Simulation summary

Task: estimate the r2SCAN+rVV10 result for Pd1 Sr1 Te1 (P6_3/mmc, hexagonal).
Answer: V/N 26 Å3/atom

Q: What does HSE06 give for Na2GeSe3 (P21/c)?
A: The V/N is 27 Å3/atom.

Q: What does r2SCAN give for Cu2 Se7 U3 (P6_3, hexagonal)?
A: The V/N is 23 Å3/atom.

Q: What does r2SCAN give for Ag2 Ba1 S2 (I4/mmm, tetragonal)?
A: The V/N is 23 Å3/atom.
When Ag2 Ba1 S2 (P-3m1) is measured, the volume is 23.97 Å³/atom (diffraction).

Q: What does revPBE give for Ni2SiO4 spinel?
A: The V/N is 10 Å3/atom.
Experimentally, it has a volume of 9.30 Å³/atom (296 K, diffraction).

Q: What does r2SCAN+rVV10 give for C1 Nb2 S2 (R-3m, rhombohedral)?
A: The V/N is 16 Å3/atom.
Measurements on it find a volume of 15.76 Å³/atom (diffraction).

Q: What does HISS+SOC give for Sr2CuInO3Se (P4/nmm)?
A: The V/N is 17 Å3/atom.

Task: estimate the r2SCAN+rVV10 result for Er2 Te6 Tl3 Tm1 (C2/m, monoclinic).
Answer: V/N 33 Å3/atom

Q: What does vdW-DF-cx give for Ag2 O4 W1 (Pnn2, orthorhombic)?
A: The V/N is 13 Å3/atom.

Task: estimate the r2SCAN+U result for NaFe(SO4)2 (C2/m).
Answer: V/N 12 Å3/atom

Q: What does rev-vdW-DF2 give for P1 Rb3 Se4 (I-43m, cubic)?
A: The V/N is 34 Å3/atom.

Q: What does r2SCAN give for Fe2Pd4SeS3 (Cm)?
A: The V/N is 15 Å3/atom.